Calculated properties

Calculations on C15H14N4O4 in P-1 with r2SCAN+rVV10 yield an effective electron mass at 12° to the a direction of 3.7 m_e and a conduction-band effective mass 14° off the ac-plane normal of 20 m_e.
Calculations on hexagonal Zr6RuSb2 in P-62m with DFT (r2SCAN) yield an electron-phonon coupling strength of 0.95, a relative contribution of the three lowest phonon branches to λ of 44 %, a T_c of 7.0 K, a T_c (anisotropic) of 7.3 K, a T_c^McMillan of 7.2 K and a superconducting transition temperature from the Allen–Dynes formula of 7.6 K.
Calculations on monoclinic Gd2HgPtAl8Ge4 in C2/m with SevenNet-l3i5 (machine-learned potential) yield a lowest ω_opt(Γ) (< 0 if imaginary) of 33.47 1/cm.
With DFT (r2SCAN), we obtain for Ru2TiGe in P4/mmm a minimum ruthenium–germanium bond distance d_min of 2.62 Å and a minimum ruthenium–titanium bond distance d_min of 2.62 Å.
Calculations on triclinic HgAsP in P-1 with r2SCAN+rVV10 yield an elastic constant C11 of 68.0 GPa, an elastic constant C12 of 48.9 GPa, an elastic constant C13 of 20.0 GPa, an elastic constant C22 of 59.3 GPa, an elastic constant C23 of 17.5 GPa and an elastic constant C33 of 32.9 GPa.
Calculations on tetragonal ZrF4 in I4_1/amd with DFT (r2SCAN) yield a splitting of the top two valence bands of 0.19 eV.
With r2SCAN+U, we obtain for monoclinic Ni3(PO4)(P2O7) in P2_1/c a ΔE_f of -1.97 eV atom⁻¹.
With B3LYP, we obtain for awaruite (FeNi3) a rigidity modulus μ of the isotropic aggregate of 72.0 GPa, a Young's modulus (isotropic average) of 189 GPa, a Poisson coefficient ν in the isotropic approximation of 0.314, an elastic stiffness coefficient c11 of 217 GPa, an elastic stiffness coefficient c12 of 145 GPa and an elastic stiffness coefficient c13 of 145 GPa. As measured, it has a C11 of 246 GPa (298 K) and a C12 of 153.8 GPa (rectangular parallelepiped resonance).